Computed values

r²SCAN run on tetragonal Zr3Ru2 (space group P4/mmm, No. 123) finished: unscreened free-carrier plasma energy ħω_p = 3.69 eV, minimum principal-axis bare plasma energy ħω_p,min = 2.87 eV, lowest volume plasmon energy E_p = 12.56 eV, solar-weighted absorptance of an optically thick sample = 42 %, visible light transmittance of a 10 nm film = 20 %, hyperbolic window width = 0.00 eV
r²SCAN run on rhombohedral HfNbC2 (space group R-3m, No. 166) finished: unscreened free-carrier plasma energy ħω_p = 5.85 eV, minimum principal-axis bare plasma energy ħω_p,min = 5.78 eV, lowest volume plasmon energy E_p = 17.80 eV, solar-weighted absorptance of an optically thick sample = 48 %, visible light transmittance of a 10 nm film = 51 %, hyperbolic window width = 0.00 eV
r²SCAN run on CaPd2Zn9 (space group P6/mmm) finished: unscreened free-carrier plasma energy ħω_p = 5.40 eV, minimum principal-axis bare plasma energy ħω_p,min = 5.30 eV, lowest volume plasmon energy E_p = 11.79 eV, Q_LSP (−ε′/ε″) at 633 nm = 0.83, solar-weighted absorptance of an optically thick sample = 29 %, visible light transmittance of a 10 nm film = 25 %
r²SCAN run on MgAu14Zn (space group P4/mmm) finished: unscreened free-carrier plasma energy ħω_p = 7.45 eV, minimum principal-axis bare plasma energy ħω_p,min = 7.24 eV, Q_LSP (−ε′/ε″) at 633 nm = 3.5, solar-weighted absorptance of an optically thick sample = 21 %, visible light transmittance of a 10 nm film = 58 %, hyperbolic window width = 0.00 eV
r²SCAN run on tetragonal Ni4Pd5Cu (space group P4/mmm, No. 123) finished: unscreened free-carrier plasma energy ħω_p = 6.24 eV, minimum principal-axis bare plasma energy ħω_p,min = 5.68 eV, Q_LSP (−ε′/ε″) at 633 nm = 0.85, solar-weighted absorptance of an optically thick sample = 27 %, visible light transmittance of a 10 nm film = 25 %, hyperbolic window width = 0.00 eV
r²SCAN run on fcc La finished: unscreened free-carrier plasma energy ħω_p = 5.41 eV, lowest volume plasmon energy E_p = 9.31 eV, Q_LSP (−ε′/ε″) at 633 nm = 0.56, solar-weighted absorptance of an optically thick sample = 25 %, visible light transmittance of a 10 nm film = 20 %, absorptive part ε_2 of the interband dielectric function averaged from 800 to 2500 nm = 59
r²SCAN run on tetragonal MnCo5Al4 (space group P4/mmm, No. 123) finished: unscreened free-carrier plasma energy ħω_p = 3.28 eV, minimum principal-axis bare plasma energy ħω_p,min = 2.51 eV, lowest volume plasmon energy E_p = 18.51 eV, solar-weighted absorptance of an optically thick sample = 48 %, visible light transmittance of a 10 nm film = 31 %, hyperbolic window width = 0.00 eV
r²SCAN run on Y3NiPt2Pb3 (space group P-62m) finished: unscreened free-carrier plasma energy ħω_p = 3.36 eV, minimum principal-axis bare plasma energy ħω_p,min = 2.16 eV, lowest volume plasmon energy E_p = 13.28 eV, solar-weighted absorptance of an optically thick sample = 43 %, visible light transmittance of a 10 nm film = 22 %, hyperbolic window width = 0.00 eV
r²SCAN run on trigonal LaMgPt2P2 (space group P-3m1, No. 164) finished: unscreened free-carrier plasma energy ħω_p = 4.26 eV, minimum principal-axis bare plasma energy ħω_p,min = 1.65 eV, lowest volume plasmon energy E_p = 16.07 eV, solar-weighted absorptance of an optically thick sample = 50 %, visible light transmittance of a 10 nm film = 40 %, hyperbolic window width = 0.00 eV
r²SCAN run on monoclinic BaNi2As2 (space group C2/c, No. 15) finished: unscreened free-carrier plasma energy ħω_p = 2.84 eV, minimum principal-axis bare plasma energy ħω_p,min = 2.52 eV, lowest volume plasmon energy E_p = 13.22 eV, Q_LSP (−ε′/ε″) at 633 nm = 0.28, solar-weighted absorptance of an optically thick sample = 47 %, visible light transmittance of a 10 nm film = 48 %; vs experiment: BaNi2As2 (I4/mmm): plasma energy 4.33 eV (single crystal, in the basal plane, 300 K, reflectance)
r²SCAN run on cubic CeMnNi4 (space group F-43m, No. 216) finished: unscreened free-carrier plasma energy ħω_p = 1.93 eV, lowest volume plasmon energy E_p = 10.26 eV, Q_LSP (−ε′/ε″) at 633 nm = 0.20, solar-weighted absorptance of an optically thick sample = 37 %, visible light transmittance of a 10 nm film = 17 %, absorptive part ε_2 of the interband dielectric function averaged from 800 to 2500 nm = 52
r²SCAN run on trigonal Sr2PdZn6 (space group P-3m1, No. 164) finished: unscreened free-carrier plasma energy ħω_p = 4.74 eV, minimum principal-axis bare plasma energy ħω_p,min = 4.33 eV, lowest volume plasmon energy E_p = 10.68 eV, Q_LSP (−ε′/ε″) at 633 nm = 1.0, solar-weighted absorptance of an optically thick sample = 26 %, visible light transmittance of a 10 nm film = 28 %
r²SCAN run on hexagonal LaRu3Si2 (space group P6/mmm, No. 191) finished: unscreened free-carrier plasma energy ħω_p = 2.45 eV, minimum principal-axis bare plasma energy ħω_p,min = 1.92 eV, lowest volume plasmon energy E_p = 15.88 eV, solar-weighted absorptance of an optically thick sample = 50 %, visible light transmittance of a 10 nm film = 25 %, hyperbolic window width = 0.00 eV
r²SCAN run on rhombohedral Y2NiRh3 (space group R-3m, No. 166) finished: unscreened free-carrier plasma energy ħω_p = 3.50 eV, lowest volume plasmon energy E_p = 9.63 eV, Q_LSP (−ε′/ε″) at 633 nm = 0.24, solar-weighted absorptance of an optically thick sample = 36 %, visible light transmittance of a 10 nm film = 20 %, hyperbolic window width = 0.00 eV
r²SCAN run on hexagonal InGa2 (space group P63/mmc, No. 194) finished: unscreened free-carrier plasma energy ħω_p = 8.88 eV, minimum principal-axis bare plasma energy ħω_p,min = 8.66 eV, lowest volume plasmon energy E_p = 12.45 eV, Q_LSP (−ε′/ε″) at 633 nm = 2.9, solar-weighted absorptance of an optically thick sample = 9 %, visible light transmittance of a 10 nm film = 10 %
r²SCAN run on hexagonal Y3Mg3CuAuAl (space group P-6, No. 174) finished: unscreened free-carrier plasma energy ħω_p = 3.46 eV, minimum principal-axis bare plasma energy ħω_p,min = 2.14 eV, lowest volume plasmon energy E_p = 12.22 eV, Q_LSP (−ε′/ε″) at 633 nm = 0.49, solar-weighted absorptance of an optically thick sample = 36 %, visible light transmittance of a 10 nm film = 28 %
r2SCAN+rVV10 run on BiTeSe4 (space group P2/m) finished: unscreened free-carrier plasma energy ħω_p = 2.89 eV, minimum principal-axis bare plasma energy ħω_p,min = 2.74 eV, lowest volume plasmon energy E_p = 7.60 eV, solar-weighted absorptance of an optically thick sample = 56 %, visible light transmittance of a 10 nm film = 19 %, hyperbolic window width = 0.00 eV
r²SCAN run on cubic MgRh2Ga (space group Fm-3m, No. 225) finished: unscreened free-carrier plasma energy ħω_p = 6.04 eV, lowest volume plasmon energy E_p = 18.70 eV, Q_LSP (−ε′/ε″) at 633 nm = 0.09, solar-weighted absorptance of an optically thick sample = 42 %, visible light transmittance of a 10 nm film = 30 %, absorptive part ε_2 of the interband dielectric function averaged from 800 to 2500 nm = 15
r²SCAN run on La2Sc2Pt2O (space group I4/mmm) finished: unscreened free-carrier plasma energy ħω_p = 3.57 eV, minimum principal-axis bare plasma energy ħω_p,min = 3.34 eV, lowest volume plasmon energy E_p = 11.95 eV, solar-weighted absorptance of an optically thick sample = 45 %, visible light transmittance of a 10 nm film = 36 %, hyperbolic window width = 0.00 eV
r²SCAN run on orthorhombic VMo2Ir3 (space group Pmmm, No. 47) finished: unscreened free-carrier plasma energy ħω_p = 6.74 eV, minimum principal-axis bare plasma energy ħω_p,min = 6.64 eV, lowest volume plasmon energy E_p = 13.07 eV, solar-weighted absorptance of an optically thick sample = 34 %, visible light transmittance of a 10 nm film = 10 %, hyperbolic window width = 0.00 eV
r²SCAN run on monoclinic Pd8Ga2Sb (space group C2/m, No. 12) finished: unscreened free-carrier plasma energy ħω_p = 5.01 eV, minimum principal-axis bare plasma energy ħω_p,min = 4.49 eV, Q_LSP (−ε′/ε″) at 633 nm = 0.35, solar-weighted absorptance of an optically thick sample = 37 %, visible light transmittance of a 10 nm film = 30 %, hyperbolic window width = 0.00 eV
r²SCAN run on tetragonal SrCdInGa2 (space group I-4m2, No. 119) finished: unscreened free-carrier plasma energy ħω_p = 4.78 eV, minimum principal-axis bare plasma energy ħω_p,min = 3.65 eV, lowest volume plasmon energy E_p = 11.51 eV, solar-weighted absorptance of an optically thick sample = 41 %, visible light transmittance of a 10 nm film = 15 %, hyperbolic window width = 0.06 eV
r2SCAN+rVV10 run on Ba2Sr4As3F2 (space group I4/mmm) finished: unscreened free-carrier plasma energy ħω_p = 1.92 eV, minimum principal-axis bare plasma energy ħω_p,min = 0.32 eV, lowest volume plasmon energy E_p = 9.23 eV, solar-weighted absorptance of an optically thick sample = 75 %, visible light transmittance of a 10 nm film = 65 %, hyperbolic window width = 0.41 eV
r²SCAN run on rhombohedral Mg2Zn7 (space group R-3m, No. 166) finished: unscreened free-carrier plasma energy ħω_p = 5.37 eV, minimum principal-axis bare plasma energy ħω_p,min = 4.96 eV, lowest volume plasmon energy E_p = 11.87 eV, Q_LSP (−ε′/ε″) at 633 nm = 0.66, solar-weighted absorptance of an optically thick sample = 23 %, visible light transmittance of a 10 nm film = 11 %
r²SCAN run on tetragonal BaPt2InGa (space group P4/nmm, No. 129) finished: unscreened free-carrier plasma energy ħω_p = 4.77 eV, minimum principal-axis bare plasma energy ħω_p,min = 3.41 eV, lowest volume plasmon energy E_p = 11.63 eV, Q_LSP (−ε′/ε″) at 633 nm = 0.63, solar-weighted absorptance of an optically thick sample = 37 %, visible light transmittance of a 10 nm film = 36 %
r²SCAN run on tetragonal LaIrGeN (space group P4/nmm, No. 129) finished: unscreened free-carrier plasma energy ħω_p = 3.44 eV, minimum principal-axis bare plasma energy ħω_p,min = 3.33 eV, lowest volume plasmon energy E_p = 0.94 eV, interband transition threshold = 1.25 eV, width of the transparency window above the plasmon = 0.31 eV, solar-weighted absorptance of an optically thick sample = 64 %
r²SCAN run on hexagonal Zr3Ni2Zn3 (space group P-62m, No. 189) finished: unscreened free-carrier plasma energy ħω_p = 3.88 eV, minimum principal-axis bare plasma energy ħω_p,min = 3.04 eV, lowest volume plasmon energy E_p = 14.95 eV, Q_LSP (−ε′/ε″) at 633 nm = 0.08, solar-weighted absorptance of an optically thick sample = 40 %, visible light transmittance of a 10 nm film = 21 %
r²SCAN run on tetragonal CaMg8Ga4 (space group I4/mmm, No. 139) finished: unscreened free-carrier plasma energy ħω_p = 5.79 eV, minimum principal-axis bare plasma energy ħω_p,min = 4.73 eV, lowest volume plasmon energy E_p = 12.14 eV, Q_LSP (−ε′/ε″) at 633 nm = 0.96, solar-weighted absorptance of an optically thick sample = 22 %, visible light transmittance of a 10 nm film = 18 %
r²SCAN run on La2AuGe3 (space group Imm2) finished: unscreened free-carrier plasma energy ħω_p = 3.55 eV, minimum principal-axis bare plasma energy ħω_p,min = 3.04 eV, lowest volume plasmon energy E_p = 13.16 eV, solar-weighted absorptance of an optically thick sample = 48 %, visible light transmittance of a 10 nm film = 28 %, hyperbolic window width = 0.00 eV
r²SCAN run on orthorhombic NbNiRuPt (space group Pmmm, No. 47) finished: unscreened free-carrier plasma energy ħω_p = 4.20 eV, minimum principal-axis bare plasma energy ħω_p,min = 3.52 eV, lowest volume plasmon energy E_p = 13.29 eV, solar-weighted absorptance of an optically thick sample = 36 %, visible light transmittance of a 10 nm film = 9 %, hyperbolic window width = 0.00 eV
r²SCAN run on cubic Hf2FeRh (space group Fm-3m, No. 225) finished: unscreened free-carrier plasma energy ħω_p = 4.36 eV, lowest volume plasmon energy E_p = 13.20 eV, solar-weighted absorptance of an optically thick sample = 44 %, visible light transmittance of a 10 nm film = 22 %, absorptive part ε_2 of the interband dielectric function averaged from 800 to 2500 nm = 28
r²SCAN run on pyrite-type RhSe2 (space group Pa-3, No. 205) finished: unscreened free-carrier plasma energy ħω_p = 4.13 eV, lowest volume plasmon energy E_p = 6.89 eV, solar-weighted absorptance of an optically thick sample = 52 %, visible light transmittance of a 10 nm film = 29 %, absorptive part ε_2 of the interband dielectric function averaged from 800 to 2500 nm = 18